Researchers measured YbInAu (P-62m, 9 atoms per cell, 293 K, diffraction) and found that its unit cell volume is 208 Å³.
When BaGe4O9 (P321, Z = 3, X-ray powder diffraction) is measured, the unit cell volume is 553 Å³.
When Cu5TlSe3 (P42/mnm, 36 atoms per cell, Cu-deficient) is measured, the unit cell volume is 660 Å³.
When CeB2ClO4 (P-1, 16 atoms per cell, diffraction) is measured, the unit cell volume is 212 Å³.
When MnH14C4N8O6 (P-1, 33 atoms per cell, 293 K, diffraction) is measured, the unit cell volume is 310 Å³.
Researchers measured YFe12 (ThMn12 type, I4/mmm, Z = 2, powder, XRD) and found that its unit cell volume is 342 Å³.
Researchers measured BaO2 (I4/mmm, 6 atoms per cell, diffraction) and found that its unit cell volume is 97 Å³.
When ScCuO2 (P63/mmc, 8 atoms per cell, 300 K, diffraction) is measured, the unit cell volume is 102 Å³.
Researchers measured TlFeS2 (I-4m2, Z = 2, tetragonal unit cell) and found that its unit cell volume is 188 Å³.
When WSe2 (2H, P63/mmc, 6 atoms per cell) is measured, the unit cell volume is 121 Å³.
When UMn2 (Imma, Z = 4, diffraction) is measured, the unit cell volume is 182 Å³.
Researchers measured KrF2 (P42/mnm, Z = 2, 193 K) and found that its unit cell volume is 122 Å³.
When Sm (P63/mmc, 2 atoms per cell, diffraction) is measured, the unit cell volume is 68 Å³.
When Ta (bcc, Im-3m, 2 atoms per cell, 293 K) is measured, the unit cell volume is 36 Å³.
Researchers measured C20H14O10Zn (P-1, 45 atoms per cell, 293 K, diffraction) and found that its unit cell volume is 428 Å³.
Researchers measured SrFe2O4 (P21/c, 56 atoms per cell, diffraction) and found that its unit cell volume is 802 Å³.